[r²SCAN] Rb2ZnPdF6 in Fm-3m: electron density of states mass = 2.5 m_e, effective density of conduction states at 300 K = 1e+20 per cm³, distance to the next conduction band of its spin = 0.26 eV, hole mass = 1.2 m_e, hole density of states mass = 2.6 m_e, effective density of valence states at 300 K = 1e+20 per cm³
[GGA-PBEsol] FePtSe4 in P21/c, with the lattice vectors of FeNiSe4: mean distance to the nearest neighbour = 2.308 Å, mean distance from the Pt site to its 6 nearest neighbours = 2.477 Å
[HSE06+D3] alpha-tungsten(VI) chloride, +6.75% shear deformation between [1-100] and [11-20]: calculated smallest direct gap = 2.821 eV, hole mass (harmonic mean over directions) = 3.184 m_e, energy relative to the unstrained cell = 1.292 meV/atom, shear stress = 0.213 GPa
[r²SCAN] Sc2Zn3Ga in Pmm2: states at the Fermi level per eV per atom of its element (Sc 3d) = 1.03, states at the Fermi level per eV per atom of its element (Zn 3d) = 0.015, states at the Fermi level per eV per atom of its element (Ga 4s) = 0.013, states at the Fermi level per eV per atom of its element (Ga 4p) = 0.24
[r²SCAN with HSE06 band edges] NaAgZnF4 in Imma, F monovacancy (V_{F}), Wyckoff position 8i (0.23, 0.25, 0.04), at the chemical potential limit that most favours the defect: formation energy with Fermi level in mid gap = 1.63 eV
[GGA-PBEsol] Cr3Si-type V3Pt: volume = 13.4 Å³/atom [experimental value: volume = 13.89 Å³/atom (diffraction)]
[r²SCAN] Y2Hf2N3 in C2/m: formation energy = -1.67 eV/atom
[r²SCAN] CaFe2O4-type BaHo2O4: electron density of states mass = 0.70 m_e, effective density of conduction states at 300 K = 1.5e+19 per cm³, distance to the next conduction band = 0.42 eV, hole mass = 2.9 m_e, hole density of states mass = 3.1 m_e, effective density of valence states at 300 K = 1.4e+20 per cm³